Calculated properties

Ti-Sn compound Ti5Sn4 (No. 193) by r2SCAN → theoretical VBM–CBM gap 0.00 eV
cesium lead oxide Cs6Pb2O5 (No. 12) by DD-r2SCANH with spin-orbit coupling → theoretical VBM–CBM gap 3.86 eV
zirconium titanium ruthenium arsenide Zr2TiRu3As3 (No. 38) by r2SCAN → theoretical VBM–CBM gap 0.00 eV
Ag (Fm-3m), at 15 GPa by PBE+D3(BJ) → theoretical VBM–CBM gap 0.00 eV; vs experiment: Ag (Fm-3m) at ambient pressure: band gap 0 eV (a metal, no gap)